Calculated properties

compound, symmetry, case, measured, functional, remark, volume per atom [Å³/atom]
B2 GaNi, Pm-3m, -, volume = 12.09 Å³/atom (diffraction), DFT (PBEsol), -, 11.9
tetragonal Al5NiMn4, P4/mmm, (100) in-plane biaxial strain of +2%, -, r2SCAN meta-GGA, -, 13.5
orthorhombic GeSeS, Pmm2, -, -, r²SCAN+rVV10, -, 24.3
tetragonal FeRh2Hf, P4/mmm, -, -, DFT (PBEsol), not the ground state, 14.6